Computed values

langbeinite-type Rb2Mg2W3O12 by r²SCAN => electronic contribution to the dielectric constant 2.73, frequency of the lowest-lying optic mode at the zone centre -29 1/cm, max. Gamma-point phonon frequency (incl. LO/TO splitting) 998 1/cm
NaPb3 (space group Pm-3m) by GGA-PBEsol (remark: doubtful) => Fermi-surface average of vF 5.997 10⁵ m/s
UTa4N5 (space group R-3m) by r²SCAN => average volume per atom 11 Å^3/atom
Sr2ScSbO6 (space group P21/c) by G0W0 with spin-orbit coupling => calculated energy band gap 6.6 eV
Na2BaZn (space group Fm-3m) by r²SCAN => mass density 3.14 g cm⁻³, signed distance to the hull of all other phases (positive above) 235 meV atom⁻¹, atomization energy per atom 1.28 eV/atom
YGaSi (space group P-6m2) by r2SCAN+rVV10 => formation enthalpy -0.7 eV/atom
Pt3Sn overlayer on Ru-covered Pt(111) held at 100 °C by PBE => d-band centre position Ed -2.78 eV, energy of the most favorable exchange with the second layer 0.54 eV, ΔE_ads(CO) -1.18 eV, vibrational frequency of the C–O stretch of CO on the atop site 2055 1/cm, θ_CO 0.25 ML
SiSe2 (space group I-42d) by GGA-PBEsol => calculated energy band gap 2.3 eV [experiment: SiSe2 (phase not stated): band gap = 2.4 eV]
Y2B (space group R-3m), using the Y2C cell parameters by r²SCAN => average distance from each atom to its closest neighbor 2.570 Å, ⟨d⟩ from the B site to its 6 NNs 2.570 Å
ScHfAl3C4 (space group P63mc) by PBEsol, quasi-harmonic to first order => average linear thermal expansion coefficient at 300 K (PBEsol) 6.8 ppm/°C, PBEsol mean coefficient of linear thermal expansion (CLTE) between 300 and 1000 K 8.4 ppm/°C, average Grüneisen parameter at 300 K (PBEsol) 1.46, PBEsol thermal pressure coefficient at 300 K 3.68 MPa/K
alpha-Ti, pressure: 5 GPa by GGA-PBEsol => calculated energy band gap 0.0 eV [experiment: Ti (P63/mmc) at ambient pressure: band gap = 0 eV (a metal, no gap)]
GaTeCl (space group Pnnm), two-dimensional structure, 2-layer stack by PBE+D3(BJ) => cleavage energy 0.3 J m-2
zinc-blende ZnS, ε_[111] = -0.5%, uniaxial by GGA-PBEsol => lattice constant a 5.354 Å, mass density 4.217 g cm⁻³, average distance from each atom to its closest neighbor 2.316 Å, shortest Zn–neighbor distance in the first coordination shell 2.316 Å, longest Zn–X distance (X = first-shell neighbor) 2.319 Å, avg. transverse strain εT 0.123 % [experiment: unstrained ZnS (cubic (c-ZnS), F-43m): a = 5.41 Å; unstrained ZnS (sphalerite, F-43m): density = 4.09 g/cm³]
CaAl2Si2-type BaCd2As2 by GGA-PBEsol => calculated energy band gap 0.2 eV [experiment: band gap = 0.73 eV (powder, photoluminescence)]
Sr5Cd2Se7 (space group C2/m), temperature: 300 by r2SCAN+rVV10 => maximum directional lattice thermal conductivity at 300 K from the Boltzmann transport equation with r2SCAN 1.21 W/m·K, r2SCAN BTE phonon thermal conductivity κph in the direction of poorest heat conduction at 300 K 0.99 W/m·K, ratio of κL in the most conductive direction to that in the least conductive at 300 K (Boltzmann transport, r²SCAN) 1.23, lattice contribution to the thermal conductivity at 300 K (directional average, single isotope per element, r2SCAN + BTE) 1.12 W/m·K, mean relative phonon linewidth at 300 K (dispersion-corrected r2SCAN) 5.8 %, relative coherence contribution to the lattice thermal conductivity at 300 K (dispersion-corrected r2SCAN) 36 %
Mg6N2PSb (space group P4/mmm), ε_[110] = -3.6%, uniaxial by r2SCAN+D4 => strain-induced change in total energy 12.82 meV atom⁻¹, axial stress under uniaxial loading (tensile positive) -7.654 GPa
BiAuTe2 (space group P63/mmc) by r2SCAN+rVV10 => average volume per atom 38 Å^3/atom
Cl2OF4 (space group C2) by vdW-DF3-opt2 => formation enthalpy -0.5 eV/atom
zinc-blende ZnPo by r2SCAN+rVV10 => r2SCAN BTE phonon thermal conductivity κph in the direction of poorest heat conduction at 300 K 10.64 W/m·K, average phonon broadening relative to mode frequency at 300 K from the BTE with the r2SCAN functional 1.0 %, ratio of κL in the most conductive direction to that in the least conductive at 300 K (Boltzmann transport, r²SCAN) 1.00, mean free path above which phonons carry half of the heat at 300 K (Boltzmann transport, r²SCAN) 214.0 nm, lattice contribution to the thermal conductivity at 300 K (directional average, single isotope per element, r2SCAN + BTE) 10.80 W/m·K, maximum directional lattice thermal conductivity at 300 K from the Boltzmann transport equation with r2SCAN 10.64 W/m·K
Na2(NO3)(OH) (space group P1) by HSE => calculated energy band gap 4.0 eV
Pb2SnSe2Te (space group I4/mmm) by PET-MAD-S 1.6 (machine-learned potential) => softest optical mode frequency at q = 0 (negative if unstable) 19.15 1/cm
Cs2MoF6 (space group I4/mmm) by r2SCAN+U => mass density 4.17 g cm⁻³
K3CoF6 (space group I4/m), element: Co by PBEsol+U+V => average Hubbard interaction ⟨U⟩ by the linear-response (LR) method 5.32 eV, average metal–ligand intersite Hubbard V from linear response 1.45 eV, d-orbital contribution to the valence band maximum from PBEsol+U+V 21 %
CuGa2Se3I (space group Cm) by an independent-particle absorption spectrum (r2SCAN+rVV10, shifted to HSE06's gap) => birefringence value (Δn) at λ = 589 nm 0.158, refractive index at a wavelength of 589 nm 2.97, calculated blueshift of the optical absorption onset from the electronic band gap 0.34 eV